Calculations on La2Te4SeS (space group Amm2) (at 600 K) with r2SCAN+rVV10 yield a median velocity of phonons carrying heat along the worst-conducting direction of 1.5 km/s and a median relaxation time τ of the heat carriers in the most thermally resistive direction of 19 ps.

With r2SCAN, we obtain for Li2NbSe4V (space group P-6m2) (remark: doubtful: the gap is so narrow that the bands may be inverted) a hole effective mass (harmonic mean over directions) of 0.941 m₀.

With r2SCAN+rVV10, we obtain for ZrSnS3 (space group Pnma) an E_form of -1.30 eV per atom.

With r2SCAN+rVV10, we obtain for C36H30N4 (space group P-1) an elastic constant C24 of -0.5 GPa, an elastic constant C25 of -0.1 GPa, an elastic constant C26 of 4.7 GPa, an elastic constant C34 of 4.4 GPa, an elastic constant C35 of 3.1 GPa and an elastic constant C36 of 1.7 GPa.

With HSE06, we obtain for AlGaSe6Zn3 (space group R3) a theoretical smallest valence-to-conduction band separation at the same k-point of 2.58 eV and a theoretical SOC-corrected band gap of 2.51 eV.

With r2SCAN, we obtain for Ga2MgZr (space group P4/mmm) a V_zz at the Mg nucleus of 1.45 ×10²¹ V/m², a Mg quadrupolar asymmetry parameter η_Q of 0.00, a Mg quadrupolar coupling constant C_Q (absolute value) of 6.98 MHz, a highest NQR transition frequency for Mg of 2.09 MHz, a V_zz at the Zr nucleus of -1.15 ×10²¹ V/m² and a Zr quadrupolar asymmetry parameter η_Q of 0.00.

Calculations on Pt4Rh3Ru2 (space group C2/m) with r2SCAN yield an E_form of -0.03 eV per atom.

With r2SCAN+rVV10 with HSE06 band edges, we obtain for a Ga_Ca center in CaGa2Se4 (space group I422) a (+/0) defect level above the top of the valence band of 0.85 eV, a (+/0) defect level below the bottom of the conduction band of 1.77 eV, a (0/−) defect level above the top of the valence band of 0.95 eV and a (0/−) defect level below the bottom of the conduction band of 1.67 eV.

Calculations on a Co_Cu center in CaCuN (space group P42/mmc) (growth conditions most conducive to defect formation) with r2SCAN with HSE06 band edges (remark: further charges may be stable) yield a formation energy ΔE_f with the Fermi level at the center of the bandgap of 0.05 eV.

With r2SCAN, we obtain for Co6Ge6Sc (space group Imm2) a g(E_F) of 0.31 per eV per atom.

With r2SCAN+U, we obtain for FeLa5O16Re3 (space group P-1) a pressure derivative of the band gap of -8.0 meV/GPa, a theoretical volume deformation potential of the band gap a_V of 1.17 eV, a theoretical a_V (lowest direct gap) of 0.86 eV, a relative change in magnetic moment per unit volumetric strain, (dM/M)/(dV/V) of -0.02 and an incompressibility K of 146 GPa.

Experiment gives unstrained CNb (NaCl type, Fm-3m) a band gap of 0 eV (a metal, no gap). Calculations on CNb (space group Cmcm) (lattice parameters set to NbB values) with HSE06 yield a theoretical energy gap of 0.00 eV.

Calculations on CeOs2 (space group Fd-3m) with r2SCAN yield an avg. Bader charge (Ce) of 1.41 e and an avg. Bader charge (Os) of -0.70 e.

With revPBE, we obtain for Na2O13Ti6 (space group C2/m) a cell length a of 15.428 angstrom, a cell parameter along the b axis of 3.774 angstrom, a cell parameter along the c axis of 9.346 angstrom and a β of 99.63 °.

Calculations on Ca2AuP2 (space group C2/m) with HSE06 yield a theoretical energy gap of 0.00 eV.

Experimentally, O3PdSe (P21/m) has an optical gap of 2.71 eV (nanostructure, 2 layers, UV-vis absorption). Calculations on O3PdSe (space group C2/m) with GW (G₀W₀@r2SCAN) yield a theoretical smallest valence-to-conduction band separation at the same k-point of 2.18 eV, a quasi-particle pole strength at the valence band top of 0.72, a QP renormalization factor Z_CBM of 0.74, a theoretical SOC-corrected band gap of 2.16 eV and a theoretical minimum direct band gap with spin-orbit coupling of 2.16 eV.

Calculations on amorphous Sn51Zn35In14 oxide with r2SCAN+rVV10 (remark: a learned potential made the glass) yield a high-frequency relative permittivity (ε_∞) of 4.29 and a zero-frequency dielectric constant of 14.4.

Calculations on AgAsSeO6 (space group P312) with r2SCAN yield a Se 4p orbital occupancy per atom of 1.5, a centre of gravity of the occupied Se 4p states with respect to the top of the valence band of -7.92 eV, an O 2p orbital occupancy per atom of 4.7 and a centre of gravity of the occupied O 2p states with respect to the top of the valence band of -4.23 eV.

Calculations on Hf2Zn3 (space group Cmcm) with r2SCAN, from the optical spectrum yield a Drude plasma energy ħω_p of 3.90 eV.

Calculations on Mg4Rh3Ir (space group R-3m) with PBEsol yield a mean atomic volume of 14.7 Å³ per atom.

With r2SCAN, we obtain for N3Zr4 (space group C2/m) a magnetization M of 0.00 μ_B/atom.

With PBEsol, we obtain for AgInTe3Zn (space group Cm) a K_0 of 47 GPa.

Calculations on a V_Ga center in AlGaInSb3 (space group Imm2) (growth conditions most conducive to defect formation) with r2SCAN+rVV10 with HSE06 band edges yield an E_f(q = +1, E_F = E_VBM) of 1.43 eV, an E_f(q = 0, E_F = E_VBM) of 1.92 eV, an E_f(q = -2, E_F = E_VBM) of 2.73 eV and an E_f(q = -3, E_F = E_VBM) of 3.29 eV.

With PET-OMat-S (machine-learned potential), we obtain for Ga2InN4Sc (space group P3m1) (under 1.5 GPa pressure) a mean atomic volume of 13.4 Å³ per atom.

With r2SCAN, we obtain for mullite-type Bi2Ga4O9 an electron effective mass along a of 0.48 m₀, an electron effective mass m_e* along the c direction of 0.56 m₀ and an electron effective mass along the b axis of 1.4 m₀.

With r2SCAN, we obtain for F6O4SrZr3 (space group Fm-3m) (absolute temperature 300 K) a median MFP of heat-carrying phonons of 18 nm, a median heat-carrier speed of 3.0 km/s and a median phonon lifetime (heat-carrying modes) of 5.3 ps.

Calculations on CaCu5 (space group P6/mmm) with r2SCAN yield a free-carrier plasma energy without interband screening of 6.53 eV, a lowest bare plasma energy over all polarisations of 5.53 eV, a first (lowest) plasmon energy of 7.73 eV, a LSPR quality factor −ε′/ε″ (λ = 633 nm) of 0.90, a percentage of solar radiation absorbed by an opaque slab of 27 % and a T_vis of a 10 nm film of 37 %.

With r2SCAN, we obtain for HfZrAsP (space group P63mc) (remark: metallic, and in good metals electrons carry most of the heat) an electron thermal conductivity k_e at 300 K (WF law) of 28 W m⁻¹ K⁻¹, a B/G ratio of 1.64, a longitudinal speed of sound of 5.57 km/s, a shear wave velocity of 3.23 km/s, an average speed of sound of 3.58 km/s, a θ_D of 399 K and a κ_min of 0.94 W m⁻¹ K⁻¹.

Calculations on the Be3MgTe4 (103) surface (space group I-42m) with r2SCAN yield a surface energy γ of 0.47 J/m².

Calculations on KO5PuRb2 (space group Immm) with r2SCAN yield a K_0 of 45 GPa.

Calculations on CrO6V2 (space group P-1) with r2SCAN+U shifted to the HSE06 gap yield a n(589 nm) at 54° from the b axis of 2.24, a refractive index at 589 nm for light polarized at 37° to a of 2.30 and a n at 589 nm along the indicatrix axis 22° from the crystallographic c axis of 2.48.

Calculations on the Sb3Sr/a-HfSiO4 interface with r2SCAN (remark: a learned potential made the glass) yield a vacuum work function of the separated metal slab of 2.495 eV and an unrelaxed W_sep of 1.277 J/m².